Computed values

PBEsol+DMFT run on WVS3Se (P3m1) finished: coefficient of the T-linear term in the electronic heat capacity = 12.426 mJ/(mol K²)
DFT (r2SCAN) run on Ga3NiCo2 (P-3m1, #164) finished: convex hull distance ΔE_hull = 23 meV per atom, cohesive energy Ec = 4.02 eV/atom, DOS at the Fermi level = 0.26 per eV per atom, unrenormalised electronic heat capacity coefficient = 3.72 mJ/(mol K²), density = 8.98 g/cm3
DFT (r2SCAN) run on ScCu2AgGa2 (P-3m1) finished: convex hull distance ΔE_hull = 71 meV per atom, cohesive energy Ec = 3.67 eV/atom, DOS at the Fermi level = 0.45 per eV per atom, unrenormalised electronic heat capacity coefficient = 6.36 mJ/(mol K²), density = 7.49 g/cm3
DFT (r2SCAN) run on MgO (R-3m, #166) finished: S_vib(50 K) = 0.2 J/(mol K), S_vib(100 K) = 2.8 J/(mol K), S_vib(200 K) = 14.8 J/(mol K), S_vib(298 K) = 27.6 J/(mol K), S_vib(600 K) = 57.2 J/(mol K), S_vib(1000 K) = 81.4 J/(mol K); vs lab value: MgO (Fm-3m): standard entropy 27 J/(mol K) (298.15 K, evaluated compilation)
DFT (r2SCAN) run on Ni2Zn11 finished: relative formation volume = -4.71 %, formation energy (E_form) = -209 kJ/mol, formation energy relative to competing phases = -112 kJ/mol
DFT (r2SCAN) run on Pt3NaB (P6/mmm, #191) finished: convex hull distance ΔE_hull = 0.0 meV per atom, cohesive energy Ec = 5.37 eV/atom, DOS at the Fermi level = 0.27 per eV per atom, unrenormalised electronic heat capacity coefficient = 3.20 mJ/(mol K²), density = 13.91 g/cm3, formation energy per atom including spin-orbit coupling = -0.472 eV/atom
DFT (r2SCAN) run on Zn2CuSc (Cmcm, #63) finished: convex hull distance ΔE_hull = 17 meV per atom, cohesive energy Ec = 3.03 eV/atom, DOS at the Fermi level = 0.50 per eV per atom, unrenormalised electronic heat capacity coefficient = 4.76 mJ/(mol K²), density = 6.39 g/cm3
PBEsol+DMFT run on AgNi4Sb (C2/m, #12) finished: coefficient of the T-linear term in the electronic heat capacity = 19.272 mJ/(mol K²)
DFT (r2SCAN) run on ordered Ba0.5Ca0.5GaAl (P-3m1, #164) finished: convex hull distance ΔE_hull = 33 meV per atom, cohesive energy Ec = 3.27 eV/atom, DOS at the Fermi level = 0.47 per eV per atom, unrenormalised electronic heat capacity coefficient = 3.33 mJ/(mol K²), density = 3.86 g/cm3
DFT (r2SCAN) run on ZnPdNiTi (I-4m2, #119) finished: convex hull distance ΔE_hull = 29 meV per atom, cohesive energy Ec = 4.22 eV/atom, DOS at the Fermi level = 0.27 per eV per atom, unrenormalised electronic heat capacity coefficient = 2.56 mJ/(mol K²), density = 8.61 g/cm3
PBEsol+DMFT run on Pd2S3 (R-3m), at 4.5 GPa finished: coefficient of the T-linear term in the electronic heat capacity = 3.300 mJ/(mol K²)
PBEsol+DMFT run on ordered LaCr2Si1.5Ge0.5C (I4mm, #107) finished: coefficient of the T-linear term in the electronic heat capacity = 34.362 mJ/(mol K²)
DFT (r2SCAN) run on TiInS2 (C2/m, #12) finished: convex hull distance ΔE_hull = 43 meV per atom, cohesive energy Ec = 4.41 eV/atom, DOS at the Fermi level = 0.51 per eV per atom, unrenormalised electronic heat capacity coefficient = 4.84 mJ/(mol K²), density = 4.54 g/cm3
DFT (r2SCAN) run on VYBa2O6 (Fm-3m, #225) finished: Cv(50 K) = 46 J/(mol K), Cv(100 K) = 106 J/(mol K), Cv(200 K) = 176 J/(mol K), Cv(298 K) = 207 J/(mol K), Cv(600 K) = 237 J/(mol K), Cv(1000 K) = 245 J/(mol K)
DFT (r2SCAN) run on Zr2PTe (P63/mmc) finished: convex hull distance ΔE_hull = 0.0 meV per atom, cohesive energy Ec = 5.63 eV/atom, DOS at the Fermi level = 0.38 per eV per atom, unrenormalised electronic heat capacity coefficient = 3.60 mJ/(mol K²), density = 6.55 g/cm3, formation energy per atom including spin-orbit coupling = -1.370 eV/atom
PBEsol+DMFT run on Cu3BaO4 (Cmmm, #65), +4.5% uniaxial strain parallel to [001] finished: coefficient of the T-linear term in the electronic heat capacity = 24.800 mJ/(mol K²)
DFT (r2SCAN) run on Fe3MnTa4 (P4/mmm, #123) finished: convex hull distance ΔE_hull = 35 meV per atom, cohesive energy Ec = 6.20 eV/atom, DOS at the Fermi level = 0.53 per eV per atom, unrenormalised electronic heat capacity coefficient = 10.00 mJ/(mol K²), density = 13.74 g/cm3, formation energy per atom including spin-orbit coupling = -0.081 eV/atom
DFT (r2SCAN) run on IrLaCaO6 (P-31c, #163) finished: convex hull distance ΔE_hull = 109 meV per atom, cohesive energy Ec = 5.41 eV/atom, DOS at the Fermi level = 0.49 per eV per atom, unrenormalised electronic heat capacity coefficient = 10.53 mJ/(mol K²), density = 5.90 g/cm3, formation energy per atom including spin-orbit coupling = -2.072 eV/atom
PBEsol+DMFT run on Ru4ZrMg (F-43m, #216) finished: coefficient of the T-linear term in the electronic heat capacity = 20.928 mJ/(mol K²)
DFT (r2SCAN) run on SrAlSi2 (P-3m1) finished: convex hull distance ΔE_hull = 14 meV per atom, cohesive energy Ec = 4.05 eV/atom, DOS at the Fermi level = 0.16 per eV per atom, unrenormalised electronic heat capacity coefficient = 1.56 mJ/(mol K²), density = 3.10 g/cm3
DFT (r2SCAN) run on SnSbP2 (R-3m, #166) finished: convex hull distance ΔE_hull = 123 meV per atom, cohesive energy Ec = 3.05 eV/atom, DOS at the Fermi level = 0.47 per eV per atom, unrenormalised electronic heat capacity coefficient = 4.40 mJ/(mol K²), density = 5.77 g/cm3, formation energy per atom including spin-orbit coupling = 0.101 eV/atom
DFT (r2SCAN) run on AgAuP3 (C2/m) finished: S_vib(50 K) = 29.0 J/(mol K), S_vib(100 K) = 65.0 J/(mol K), S_vib(200 K) = 121.0 J/(mol K), S_vib(298 K) = 162.5 J/(mol K), S_vib(600 K) = 243.5 J/(mol K), S_vib(1000 K) = 306.0 J/(mol K)
PBEsol+DMFT run on Pt4VSe8Te2 (P3m1, #156) finished: coefficient of the T-linear term in the electronic heat capacity = 57.46 mJ/(mol K²)
DFT (r2SCAN) run on CdNi4Tb (F-43m, #216) finished: convex hull distance ΔE_hull = 0.0 meV per atom, DOS at the Fermi level = 0.49 per eV per atom, unrenormalised electronic heat capacity coefficient = 6.96 mJ/(mol K²), density = 9.94 g/cm3, net magnetic moment excluding 4f moments = 0.64 μB per formula unit
DFT (r2SCAN) run on La5AuGa4 (P4/mmm) finished: convex hull distance ΔE_hull = 72 meV per atom, cohesive energy Ec = 4.10 eV/atom, DOS at the Fermi level = 0.68 per eV per atom, unrenormalised electronic heat capacity coefficient = 16.0 mJ/(mol K²), density = 7.25 g/cm3, formation energy per atom including spin-orbit coupling = -0.663 eV/atom
DFT (r2SCAN) run on CoAs2 (P21/c, #14) finished: softest optical mode frequency at q = 0 (negative if unstable) = 105.2 cm-1, average linear CTE at room temperature = 7.894 ppm/°C, Grüneisen coefficient at a temperature of 300 K = 1.369, isobaric heat capacity at room temperature = 68.46 J/(mol K), entropy at 298.15 K = 77.85 J/(mol K); vs lab value: standard entropy 92.9 J/(mol K) (298 K)
DFT (r2SCAN) run on PdNb3 (Pm-3n, #223) finished: softest optical mode frequency at q = 0 (negative if unstable) = 78.36 cm-1, average linear CTE at room temperature = 6.646 ppm/°C, Grüneisen coefficient at a temperature of 300 K = 1.665, isobaric heat capacity at room temperature = 99.28 J/(mol K), entropy at 298.15 K = 143.40 J/(mol K)
r2SCAN+rVV10 run on LaLiSb2 (P4/nmm, #129) finished: convex hull distance ΔE_hull = 0.0 meV per atom, cohesive energy Ec = 3.92 eV/atom, DOS at the Fermi level = 0.20 per eV per atom, unrenormalised electronic heat capacity coefficient = 1.88 mJ/(mol K²), density = 6.10 g/cm3, formation energy per atom including spin-orbit coupling = -1.068 eV/atom
r2SCAN+rVV10 run on SrBa2SbN (P4/mmm, #123) finished: convex hull distance ΔE_hull = 64 meV per atom, cohesive energy Ec = 3.88 eV/atom, DOS at the Fermi level = 0.04 per eV per atom, unrenormalised electronic heat capacity coefficient = 0.50 mJ/(mol K²), density = 5.30 g/cm3, formation energy per atom including spin-orbit coupling = -1.082 eV/atom
PBEsol+DMFT run on Ni3Pt2Pd3 (R3m, #160) finished: coefficient of the T-linear term in the electronic heat capacity = 73.424 mJ/(mol K²)
DFT (r2SCAN) run on MnNiP6 (C2/m) finished: convex hull distance ΔE_hull = 41 meV per atom, cohesive energy Ec = 3.86 eV/atom, DOS at the Fermi level = 0.19 per eV per atom, unrenormalised electronic heat capacity coefficient = 3.60 mJ/(mol K²), density = 4.17 g/cm3
PBEsol+DMFT run on CoRh3 (Pm-3m, #221) finished: coefficient of the T-linear term in the electronic heat capacity = 24.700 mJ/(mol K²)